{"compound": "AgMg2InS4", "space_group": "I-42m", "system": "electrons", "method": "HSE06 + spin-orbit coupling", "Seebeck coefficient at 900 K and a carrier concentration of 1e+18 cm⁻³ [uV/K]": -457, "Seebeck coefficient at 900 K and a carrier concentration of 1e+19 cm⁻³ [uV/K]": -263, "Seebeck coefficient at 900 K and a carrier concentration of 1e+20 cm⁻³ [uV/K]": -102}
{"compound": "YPd3As2", "space_group": "P-3m1", "method": "r²SCAN", "N(E_F) [per eV per atom]": 0.49}
{"compound": "Ir2Rh", "space_group": "I4/mmm", "system": "(0 0 1) surface, 11.4-Å-thick slab", "method": "PBEsol", "D(E) averaged from about 0.2 eV below to about 0.2 eV above E_F [states/eV per atom]": 1.157}
{"compound": "SnSe2 (stannic selenide)", "space_group": "Fd-3m", "method": "HSE06", "high-frequency relative permittivity": 8.12, "optical refractive index": 2.85, "linear birefringence": 0.000, "sub-bandgap reflectance": 0.231, "electronic dipole polarizability [Å³ per formula unit]": 13.4, "measured": "SnSe2 (CdI2 type, P-3m1): size of the birefringence 0.38 (single crystal, at 1000 nm); SnSe2 (P-3m1): electronic permittivity 10.7 (in the basal plane), refractive index 2.88 (at 589 nm, least principal value)"}
{"compound": "Ti(N3)Cl3 (titanium azide trichloride)", "space_group": "P-1", "method": "r²SCAN+rVV10", "shear modulus μ [GPa]": 7.9, "Young's modulus [GPa]": 19.8, "negative ratio of transverse to axial strain": 0.25, "density ρ [g cm⁻³]": 2.36, "inverse volume compressibility [GPa]": 11.9, "universal anisotropy factor A_U": 2.5}
{"compound": "BaIrO3 (barium iridium trioxide)", "space_group": "Pm-3m", "method": "BEEF-vdW", "enthalpy of formation [eV atom⁻¹]": -1.51}
{"compound": "La3In5O12", "space_group": "Pm", "method": "r²SCANh", "high-frequency relative permittivity": 4.31, "frequency of the lowest Γ-point optical mode [cm⁻¹]": 66, "highest phonon frequency at Γ with the non-analytical term correction [cm⁻¹]": 651}
{"compound": "film of VN(100) [Fm-3m] on HoMg(100) [Pm-3m]", "method": "r²SCAN+rVV10", "ideal work of separation [J/m^2]": 2.61, "d_min (film–substrate) [Å]": 2.22, "contact potential difference V_CPD [eV]": 0.526}
{"compound": "CdAl4O7", "space_group": "C2/c", "method": "r²SCAN", "root mean square displacement (RMSD) of O along the crystallographic a axis at 298 K [Å]": 0.090, "rms displacement of O along the b axis at 298 K [Å]": 0.083, "u_rms of O along c at 298 K [Å]": 0.085}
{"compound": "BeW/a-ZrO2 gate stack", "method": "r²SCAN", "remark": "a learned potential made the glass; this method failed a lab check: effective work function on HfO₂", "effective work function (EWF) [eV]": 3.911}
{"compound": "YAs in contact with In2AsP(001)", "method": "r²SCAN with HSE06 band edges", "remark": "this method failed a lab check: a barrier's change between two contacts on one III–V crystal; this method failed a lab check: a barrier's change between two nitrides or other such compounds on Si or Ge", "electron injection barrier [eV]": 0.272, "hole injection barrier [eV]": 0.479}
{"compound": "Sc2O2Se", "space_group": "P-3m1", "method": "HSE06", "calculated E_g^dir [eV]": 2.92, "calculated electronic band gap E_g with SOC included [eV]": 1.95, "calculated SOC-corrected minimum direct gap [eV]": 2.78}